First-principles data

1. La2CoGaO6 (space group R-3), at 300 K: r2SCAN+U lattice thermal conductivity along the a axis 3.0 W/m·K, b-direction phonon thermal conductivity kph 3.0 W/m·K, κL,c 3.9 W/m·K
2. antifluorite Na2Se (space group Fm-3m), at 300 K: r2SCAN+rVV10 lattice component of thermal conductivity (κl) 5.5 W/m·K, isotopically pure κph 5.6 W/m·K, lattice thermal conductivity of a polycrystal with 100 nm grains 4.0 W/m·K, phononic thermal diffusivity 3.6 mm²/s, volumetric heat capacity at constant volume 1.55 MJ/(m³ K), anharmonic phonon linewidth as a percentage of phonon frequency (weighted by heat capacity) 1.8
3. CaZnAsF (space group P4/nmm), at 300 K: r²SCAN lattice component of thermal conductivity (κl) 3.7 W/m·K, isotopically pure κph 3.7 W/m·K, lattice thermal conductivity of a polycrystal with 100 nm grains 2.7 W/m·K, phononic thermal diffusivity 1.6 mm²/s, volumetric heat capacity at constant volume 2.23 MJ/(m³ K), anharmonic phonon linewidth as a percentage of phonon frequency (weighted by heat capacity) 2.4
4. NaLuS2 (space group R-3m), at 600 K: r²SCAN lattice thermal conductivity along the a axis 2.6 W/m·K, b-direction phonon thermal conductivity kph 2.6 W/m·K, κL,c 1.1 W/m·K
5. LaGaOS2 (space group Pca21), at 300 K: r²SCAN lattice thermal conductivity along the a axis 5.5 W/m·K, b-direction phonon thermal conductivity kph 2.9 W/m·K, κL,c 6.8 W/m·K
6. Mg2Si5N8 (space group Cc), at 300 K: r²SCAN lattice component of thermal conductivity (κl) 9.2 W/m·K, isotopically pure κph 9.3 W/m·K, lattice thermal conductivity of a polycrystal with 100 nm grains 4.6 W/m·K, phononic thermal diffusivity 4.3 mm²/s, volumetric heat capacity at constant volume 2.14 MJ/(m³ K), anharmonic phonon linewidth as a percentage of phonon frequency (weighted by heat capacity) 1.5
7. TaO2 (space group I41/a), at 600 K: r²SCAN lattice component of thermal conductivity (κl) 4.5 W/m·K, isotopically pure κph 4.5 W/m·K, lattice thermal conductivity of a polycrystal with 100 nm grains 3.5 W/m·K, phononic thermal diffusivity 1.4 mm²/s, volumetric heat capacity at constant volume 3.29 MJ/(m³ K), anharmonic phonon linewidth as a percentage of phonon frequency (weighted by heat capacity) 3.9
8. AgIn2PSe2 (space group I-4m2), at 300 K: r2SCAN+rVV10 lattice component of thermal conductivity (κl) 1.3 W/m·K, isotopically pure κph 1.3 W/m·K, lattice thermal conductivity of a polycrystal with 100 nm grains 1.1 W/m·K, phononic thermal diffusivity 0.88 mm²/s, volumetric heat capacity at constant volume 1.45 MJ/(m³ K), anharmonic phonon linewidth as a percentage of phonon frequency (weighted by heat capacity) 4.9
9. Ba2GeTe2Se2 (space group P21/m), at 300 K: r2SCAN+rVV10 lattice thermal conductivity along the a axis 0.84 W/m·K, b-direction phonon thermal conductivity kph 0.96 W/m·K, κL,c 0.93 W/m·K
10. MnInCr2O6 (space group P1), at 300 K: r2SCAN+U lattice thermal conductivity along the a axis 11 W/m·K, b-direction phonon thermal conductivity kph 10 W/m·K, κL,c 12 W/m·K
11. scheelite-type SmAsO4, at 300 K: r²SCAN lattice thermal conductivity along the a axis 9.9 W/m·K, b-direction phonon thermal conductivity kph 9.9 W/m·K, κL,c 7.1 W/m·K
12. V2Si4O11 (space group P-1), at 600 K: r2SCAN+U lattice component of thermal conductivity (κl) 2.0 W/m·K, isotopically pure κph 2.0 W/m·K, lattice thermal conductivity of a polycrystal with 100 nm grains 1.8 W/m·K, phononic thermal diffusivity 0.66 mm²/s, volumetric heat capacity at constant volume 3.08 MJ/(m³ K), anharmonic phonon linewidth as a percentage of phonon frequency (weighted by heat capacity) 5.4
13. SrAlON (space group Pca21), at 600 K: r²SCAN lattice thermal conductivity along the a axis 2.2 W/m·K, b-direction phonon thermal conductivity kph 1.7 W/m·K, κL,c 2.8 W/m·K
14. TaOBr2Cl (space group C2/m), at 300 K: r2SCAN+rVV10 lattice thermal conductivity along the a axis 0.62 W/m·K, b-direction phonon thermal conductivity kph 7.2 W/m·K, κL,c 0.55 W/m·K
15. NiAs-type IrSn, at 600 K: r²SCAN (remark: metallic, and in good metals electrons carry most of the heat; by r2SCAN, their part is 75 W/(m K) at 300 K; the lattice part leaves out scattering by electrons, so may be too high) lattice component of thermal conductivity (κl) 3.3 W/m·K, isotopically pure κph 3.3 W/m·K, lattice thermal conductivity of a polycrystal with 100 nm grains 2.7 W/m·K, phononic thermal diffusivity 1.6 mm²/s, volumetric heat capacity at constant volume 2.11 MJ/(m³ K), anharmonic phonon linewidth as a percentage of phonon frequency (weighted by heat capacity) 3.4
16. ZrTe5 (space group Cmcm), at 300 K: r2SCAN+rVV10 lattice thermal conductivity along the a axis 3.8 W/m·K, b-direction phonon thermal conductivity kph 0.70 W/m·K, κL,c 1.9 W/m·K; vs expt.: thermal conductivity = 2.2 W/(m K) (polycrystal, 295 K, PPMS)